Calculated properties

## triclinic C$_{4}$H$_{4}$ON$_{2}$S (P-1, no. 2)
r2SCAN+rVV10 results
mean phonon frequency (C): 884 cm-1
mean phonon frequency (H): 1693 cm-1
mean phonon frequency (O): 484 cm-1
mean phonon frequency (N): 763 cm-1
mean phonon frequency (S): 246 cm-1

## Heusler FeCo$_{2}$Si, +0.75% equibiaxial strain in (001)
DFT (r2SCAN) results
remark: without LO-TO splitting
highest zone-center phonon: 328 cm⁻¹

## YAgSnS3 (Pnma), S vacancy, site 4c at 0.39 0.25 0.05, in the growth that favours it most
r2SCAN with HSE06 band edges results
remark: further charges may be stable
formation energy with Fermi level in mid gap: 2.26 eV

## monoclinic CuMgSe$_{2}$O$_{6}$ (C2/m, no. 12), evaluated at temperature T = 600 K
DFT (r2SCAN) results
frequency below which heat is carried in 100 nm grains (50%): 75 cm-1
frequency below which heat is carried in 100 nm grains (90%): 267 cm-1

## cubic Ca$_{6}$Si$_{2}$NF (Fm-3m, no. 225)
DFT (r2SCAN) results
bulk modulus: 56 GPa

## orthorhombic V$_{2}$O$_{5}$ (Pmmn, no. 59), O vacancy, Wyckoff 4e, x = 0.25, y = 0.1, z = 0.49
DD-RSH-CAM results
remark: further charges may be stable
mean phonon energy (hole capture at charge +1): 103 meV

## Sn5GeSi4C2 (Cm)
hybrid DFT (HSE06) results
formation energy: 0.38 eV per atom

## tetragonal TiZrO$_{4}$ (I4$_{1}$/a, no. 88)
DFT (r2SCAN) results
computed band gap: 3.65 eV
experiment: TiZrO4 (alloy, Pbcn): band gap = 3.65 eV (diffuse reflectance at room temperature)